First-principles data

HfAu4Al2 (space group R-3m); r2SCAN; E_above_hull: 72 meV/atom; E_coh: 4.31 eV atom⁻¹; total density of states (TDOS) at E_F: 0.47 per eV per atom; unrenormalized Sommerfeld coefficient γ_0: 7.77 mJ/(mol K²); mass per unit volume: 13.34 g/cc; SOC-corrected formation energy: -0.451 eV atom⁻¹
shandite-type Pd3Pb2S2; r2SCAN; E_above_hull: 9 meV/atom; E_coh: 3.89 eV atom⁻¹; total density of states (TDOS) at E_F: 0.26 per eV per atom; unrenormalized Sommerfeld coefficient γ_0: 4.27 mJ/(mol K²); mass per unit volume: 9.09 g/cc; SOC-corrected formation energy: -0.442 eV atom⁻¹; vs expt.: Pd3Pb2S2 (laflammeite, monoclinic): density 9.41 g/cm³ (natural mineral, calculated from X-ray cell)
Zr4VMo5Ir2 (space group Amm2), sheared by +2.4% between the [100] and [001] axes; PBEsol+DMFT; coefficient of the T-linear term in the electronic heat capacity: 26.46 mJ/(mol K²)
CoAuO2 (space group R-3m); r²SCAN+U; constant-volume heat capacity at 50 K: 13.2 J/(mol K); constant-volume heat capacity at 100 K: 29.2 J/(mol K); constant-volume heat capacity at 200 K: 55.6 J/(mol K); constant-volume heat capacity at 298 K: 72.8 J/(mol K); constant-volume heat capacity at 600 K: 91.6 J/(mol K); constant-volume heat capacity at 1000 K: 96.4 J/(mol K)
V2Zr2Se7Te (space group Pm); PBEsol+DMFT; coefficient of the T-linear term in the electronic heat capacity: 63.55 mJ/(mol K²)
LaF3 (space group Pm-3n); r²SCAN, harmonic; ratio of upper to lower edge energy of the lowest-energy phonon gap with the r2SCAN meta-GGA (taken as 1 if gapless): 1; ZPVE (r²SCAN): 42.9 meV/atom; vib. entropy (298 K, r2SCAN): 111.2 J/(mol K); vs expt.: LaF3 (hexagonal, P-3c1): standard entropy 106.98 J/(mol K) (298.15 K)
SrPd4Al8 (space group I4/mmm); r2SCAN; E_above_hull: 38 meV/atom; E_coh: 4.28 eV atom⁻¹; total density of states (TDOS) at E_F: 0.25 per eV per atom; unrenormalized Sommerfeld coefficient γ_0: 7.7 mJ/(mol K²); mass per unit volume: 5.64 g/cc
orthorhombic-II HfO2; r²SCAN, harmonic; ratio of upper to lower edge energy of the lowest-energy phonon gap with the r2SCAN meta-GGA (taken as 1 if gapless): 1; ZPVE (r²SCAN): 70.0 meV/atom; vib. entropy (298 K, r2SCAN): 55.8 J/(mol K); harmonic vibrational heat capacity per unit volume at 298 K calculated with r2SCAN: 3.11 MJ/(m³·K); vs expt.: HfO2 (phase not stated): standard entropy 14.18 cal/(mol K) (298 K)
ZrO2 (space group P42/nmc); PBEsol; average linear thermal expansion coefficient at 300 K: 11.03 ppm/K; C_p at 300 K: 58.14 J/(mol K); S_298.15: 55.83 J/(mol K); vs expt.: linear thermal expansion coefficient 8.4 10⁻⁶/K (TZP ceramic), heat capacity 51.6 J/(mol K) (tetragonal, ceramic, 298 K); ZrO2 (baddeleyite, P21/c): standard entropy 50.3 J/(mol K) (298 K)
V3Nb3Ge2Si (space group P-62m); PBEsol+DMFT; coefficient of the T-linear term in the electronic heat capacity: 46.989 mJ/(mol K²)
Y6ZnGa2 (space group Immm); r2SCAN; E_above_hull: 24 meV/atom; E_coh: 3.97 eV atom⁻¹; total density of states (TDOS) at E_F: 0.56 per eV per atom; unrenormalized Sommerfeld coefficient γ_0: 11.79 mJ/(mol K²); mass per unit volume: 5.05 g/cc
Co3SnGe2 (space group P6/mmm); a learned potential, harmonic, at constant volume, without any electrons' part, on a structure that the potential relaxed and DFT didn't; harmonic heat capacity at 298 K by a learned potential: 138.6 J/(mol K)
Pt5PdCo6 (space group Immm); PBEsol+DMFT; coefficient of the T-linear term in the electronic heat capacity: 312.8 mJ/(mol K²)
K2BaTa2O7 (space group I4/mmm); r2SCAN; constant-volume heat capacity at 50 K: 50 J/(mol K); constant-volume heat capacity at 100 K: 127 J/(mol K); constant-volume heat capacity at 200 K: 208 J/(mol K); constant-volume heat capacity at 298 K: 245 J/(mol K); constant-volume heat capacity at 600 K: 282 J/(mol K); constant-volume heat capacity at 1000 K: 293 J/(mol K)
CoCN2 (space group P6_3/mmc); PBEsol+DMFT; coefficient of the T-linear term in the electronic heat capacity: 5.448 mJ/(mol K²)
BaYMg2 (space group P4/mmm); r2SCAN; E_above_hull: 44 meV/atom; E_coh: 2.44 eV atom⁻¹; total density of states (TDOS) at E_F: 0.86 per eV per atom; unrenormalized Sommerfeld coefficient γ_0: 8.16 mJ/(mol K²); mass per unit volume: 3.37 g/cc
MnGe2 (space group I4/mcm); r2SCAN; E_above_hull: 172 meV/atom; E_coh: 3.59 eV atom⁻¹; total density of states (TDOS) at E_F: 0.46 per eV per atom; unrenormalized Sommerfeld coefficient γ_0: 3.21 mJ/(mol K²); mass per unit volume: 7.29 g/cc
BaCu6Te6S (space group P2); r2SCAN; E_above_hull: 21 meV/atom; E_coh: 3.40 eV atom⁻¹; total density of states (TDOS) at E_F: 0.03 per eV per atom; unrenormalized Sommerfeld coefficient γ_0: 1.1 mJ/(mol K²); mass per unit volume: 6.56 g/cc; SOC-corrected formation energy: -0.399 eV atom⁻¹
Cs2Mo3As3 (space group P-6m2); r²SCAN+rVV10; E_above_hull: 0.0 meV/atom; E_coh: 4.03 eV atom⁻¹; total density of states (TDOS) at E_F: 0.35 per eV per atom; unrenormalized Sommerfeld coefficient γ_0: 6.72 mJ/(mol K²); mass per unit volume: 5.81 g/cc
U4PdGa12 (space group Im-3m); r2SCAN; E_above_hull: 0.0 meV/atom; E_coh: 4.01 eV atom⁻¹; total density of states (TDOS) at E_F: 0.34 per eV per atom; unrenormalized Sommerfeld coefficient γ_0: 13.4 mJ/(mol K²); mass per unit volume: 9.84 g/cc; SOC-corrected formation energy: -0.473 eV atom⁻¹
Ag2Ga5 (space group R-3m); r2SCAN; E_above_hull: 168 meV/atom; E_coh: 2.69 eV atom⁻¹; total density of states (TDOS) at E_F: 0.34 per eV per atom; unrenormalized Sommerfeld coefficient γ_0: 5.67 mJ/(mol K²); mass per unit volume: 7.49 g/cc
Mn (space group Fm-3m); LDA; average linear thermal expansion coefficient at 300 K: 8.691 ppm/K; mean Gruneisen parameter ⟨γ⟩ (300 K): 2.195; C_p at 300 K: 24.47 J/(mol K); S_298.15: 29.25 J/(mol K); vs expt.: Mn (I-43m): Grüneisen parameter 2.42 (derived from expansion, compressibility and heat capacity); Mn (alpha, I-43m): heat capacity 26.32 J/(mol K) (298 K); Mn (α, I-43m): linear thermal expansion coefficient 22 10⁻⁶/K, standard entropy 32 J/(mol K)
Sc2Ni6B (space group R-3m); r2SCAN; E_above_hull: 0.0 meV/atom; E_coh: 5.17 eV atom⁻¹; total density of states (TDOS) at E_F: 0.50 per eV per atom; unrenormalized Sommerfeld coefficient γ_0: 10.62 mJ/(mol K²); mass per unit volume: 7.10 g/cc
La2NbO5 (space group C2/m); PET-MAD, harmonic, at constant volume, on a structure that the potential relaxed and DFT didn't; harmonic heat capacity at 298 K by a learned potential: 166.4 J/(mol K)
In2GaBi (space group P21/m); r²SCAN+rVV10; E_above_hull: 78 meV/atom; E_coh: 2.66 eV atom⁻¹; total density of states (TDOS) at E_F: 0.46 per eV per atom; unrenormalized Sommerfeld coefficient γ_0: 4.32 mJ/(mol K²); mass per unit volume: 8.17 g/cc; SOC-corrected formation energy: 0.054 eV atom⁻¹
Ce3NiPt2In3 (space group P-62m); r2SCAN; E_above_hull: 0.0 meV/atom; E_coh: 4.80 eV atom⁻¹; total density of states (TDOS) at E_F: 1.47 per eV per atom; unrenormalized Sommerfeld coefficient γ_0: 31.32 mJ/(mol K²); mass per unit volume: 9.94 g/cc; SOC-corrected formation energy: -0.896 eV atom⁻¹
RuIr2Co(110) surface (space group P4/mmm), 3.8 Å thick film; PBEsol+DMFT; coefficient of the T-linear term in the electronic heat capacity: 30.572 mJ/(mol K²)
Na2WO4 (space group Fd-3m); r2SCAN; constant-volume heat capacity at 50 K: 25.9 J/(mol K); constant-volume heat capacity at 100 K: 68.6 J/(mol K); constant-volume heat capacity at 200 K: 114.8 J/(mol K); constant-volume heat capacity at 298 K: 135.8 J/(mol K); constant-volume heat capacity at 600 K: 161.0 J/(mol K); constant-volume heat capacity at 1000 K: 169.4 J/(mol K); vs expt.: heat capacity 139.8 J/(mol K) (298 K, NIST-JANAF assessment of calorimetric data)
face-centered cubic Pa; r2SCAN; E_above_hull: 32 meV/atom; E_coh: 6.34 eV atom⁻¹; total density of states (TDOS) at E_F: 1.51 per eV per atom; unrenormalized Sommerfeld coefficient γ_0: 3.57 mJ/(mol K²); mass per unit volume: 15.28 g/cc; SOC-corrected formation energy: 0.031 eV atom⁻¹; vs expt.: Pa (I4/mmm): Sommerfeld coefficient 5 mJ/(mol K²) (single crystal, small sample calorimetry); Pa (alpha, body-centred tetragonal, I4/mmm): cohesive energy 571 kJ/mol (298 K, heat of sublimation at 25 C); Pa (body-centred tetragonal, I4/mmm): density 15.37 g/cm³ (293 K, X-ray)
Ti4Mo3 (space group Cm), pressurized to 10 GPa; PBEsol+DMFT; coefficient of the T-linear term in the electronic heat capacity: 23.121 mJ/(mol K²)
LiBe4N3 (space group P21); r²SCAN, harmonic; ratio of upper to lower edge energy of the lowest-energy phonon gap with the r2SCAN meta-GGA (taken as 1 if gapless): 1; ZPVE (r²SCAN): 110.8 meV/atom; vib. entropy (298 K, r2SCAN): 66.4 J/(mol K)
TiRh6In5 (space group Cmmm); r2SCAN; E_above_hull: 0.0 meV/atom; E_coh: 4.71 eV atom⁻¹; total density of states (TDOS) at E_F: 0.33 per eV per atom; unrenormalized Sommerfeld coefficient γ_0: 9.2 mJ/(mol K²); mass per unit volume: 10.62 g/cc